Computed values

Within PET-OMat-S (machine-learned potential), trigonal Ir-Co-Ag compound IrCo4Ag3 (P3m1) (remark: without LO-TO splitting) is found to have a highest optical phonon frequency at Γ of 276 cm^-1.
Within DFT-r2SCAN, monoclinic lutetium metaphosphate (Cc) (remark: without LO-TO splitting) is found to have a highest optical phonon frequency at Γ of 1329 cm^-1.
Within DFT-r2SCAN, Al2Si2O7 (C2/c) (remark: without LO-TO splitting) is found to have a highest optical phonon frequency at Γ of 1130 cm^-1.
Within DFT-r2SCAN, MgMnIn4S8 (R3m) (remark: without LO-TO splitting) is found to have a highest optical phonon frequency at Γ of 357 cm^-1.
Within r2SCAN+U, rhombohedral cesium hexafluorouranate(V) (R-3) (remark: without LO-TO splitting) is found to have a highest optical phonon frequency at Γ of 596 cm^-1.
tetragonal La-Ni-Ga compound LaNiGa3 (I-4m2) was studied in DFT-PBEsol (remark: without LO-TO splitting), where its highest optical phonon frequency at Γ equals 236 cm^-1.
Within PET-OMat-S (machine-learned potential), tetragonal tantalum gold silicide (Ta2AuSi) (P4/mmm) (remark: without LO-TO splitting) is found to have a highest optical phonon frequency at Γ of 380 cm^-1.
Within DFT-r2SCAN, tetragonal lanthanum oxybromide (P4/nmm) (remark: without LO-TO splitting) is found to have a highest optical phonon frequency at Γ of 455 cm^-1.
tetragonal Zr-Rh-Ga compound ZrRh6Ga (P4/mmm) was studied in PET-OMat-S (machine-learned potential) (remark: without LO-TO splitting), where its highest optical phonon frequency at Γ equals 216 cm^-1.
kotulskite (palladium monotelluride) was studied in DFT-r2SCAN (remark: without LO-TO splitting), where its highest optical phonon frequency at Γ equals 166 cm^-1.
monoclinic AgSb3S5 (C2/m) was studied in DFT-r2SCAN (remark: has imaginary modes; without LO-TO splitting), where its highest optical phonon frequency at Γ equals 328 cm^-1.
Within MACE-MPA-0 (machine-learned potential), Cu2MnGa (Fm-3m) (remark: without LO-TO splitting) is found to have a highest optical phonon frequency at Γ of 198 cm^-1.
tetragonal V-Zn-Ga compound VZnGa2 (P4/mmm) was studied in DFT-PBEsol (remark: without LO-TO splitting), where its highest optical phonon frequency at Γ equals 260 cm^-1.
Within PET-OMat-S (machine-learned potential), tetragonal Sc-Mn-Al compound ScMn2Al5 (I4/mmm) (remark: without LO-TO splitting) is found to have a highest optical phonon frequency at Γ of 346 cm^-1.
Within DFT-r2SCAN, NaFeAs (P4/nmm) (remark: without LO-TO splitting) is found to have a highest optical phonon frequency at Γ of 257 cm^-1. Experimentally, it has a highest zone-centre phonon of 281 cm⁻¹ (single crystal, polarised Raman scattering).
trigonal Al3In3NP5 (P3m1) (at 3 GPa) was studied in DFT-PBEsol (remark: without LO-TO splitting), where its highest optical phonon frequency at Γ equals 528 cm^-1.
tetragonal YLaO2Te (I4mm) was studied in DFT-r2SCAN (remark: without LO-TO splitting), where its highest optical phonon frequency at Γ equals 464 cm^-1.
Within DFT-PBEsol, orthorhombic titanium tantalum germanide (Ti2TaGe6) (C222) (remark: without LO-TO splitting) is found to have a highest optical phonon frequency at Γ of 287 cm^-1.
Ca2SnIrO6 (P21/c) was studied in DFT-r2SCAN (remark: without LO-TO splitting), where its highest optical phonon frequency at Γ equals 711 cm^-1.
Within DFT-r2SCAN, clinopyroxene magnesium metagermanate (C2/c) (remark: without LO-TO splitting) is found to have a highest optical phonon frequency at Γ of 858 cm^-1. When MgGeO3 (C2/c) is measured, the highest zone-centre phonon is 859 cm⁻¹ (powder, micro-Raman spectroscopy).
Within DFT-HSE06, Ba2NiSi3 (Pmm2) (remark: without LO-TO splitting) is found to have a highest optical phonon frequency at Γ of 419 cm^-1.
Within DFT-r2SCAN, trigonal La-Ag-In compound La2AgIn3 (P3m1) (at 6 GPa) (remark: without LO-TO splitting) is found to have a highest optical phonon frequency at Γ of 174 cm^-1.
orthorhombic lutetium zinc germanide (Lu2ZnGe2) (Immm) was studied in MACE-MPA-0 (machine-learned potential) (remark: without LO-TO splitting), where its highest optical phonon frequency at Γ equals 205 cm^-1.
Mg3AuAg2 (P4/mmm) was studied in DFT-PBEsol (remark: without LO-TO splitting), where its highest optical phonon frequency at Γ equals 269 cm^-1.
trigonal calcium indium sulfide (Ca2In2S5) (P-3m1) was studied in HSE06+D3 (remark: without LO-TO splitting), where its highest optical phonon frequency at Γ equals 424 cm^-1.
tetragonal cesium manganese palladium fluoride (Cs4Mn2PdF12) (I41/amd) was studied in r2SCAN+U (remark: without LO-TO splitting), where its highest optical phonon frequency at Γ equals 627 cm^-1.
Within DFT-PBEsol, MgIn2SiO6 (R3) (remark: without LO-TO splitting) is found to have a highest optical phonon frequency at Γ of 691 cm^-1.
tetragonal Hf-Nb-Mo compound HfNbMo2 (P4/mmm) was studied in PET-OMAD-S (machine-learned potential) (remark: without LO-TO splitting), where its highest optical phonon frequency at Γ equals 228 cm^-1.
Within SevenNet-l3i5 (machine-learned potential), tetragonal Ca-Rh-Sn compound CaRhSn5 (P4/mmm) (remark: without LO-TO splitting) is found to have a highest optical phonon frequency at Γ of 155 cm^-1.
Cu3Au-type InNi3 was studied in rVV10 (remark: without LO-TO splitting), where its highest optical phonon frequency at Γ equals 242 cm^-1.
monoclinic strontium zirconium tin oxide (Sr2ZrSnO6) (Pm) was studied in DFT-r2SCAN (remark: without LO-TO splitting), where its highest optical phonon frequency at Γ equals 754 cm^-1.
trigonal AlIn2N2P (P3m1) was studied in PET-OMat-S (machine-learned potential) (remark: without LO-TO splitting), where its highest optical phonon frequency at Γ equals 706 cm^-1.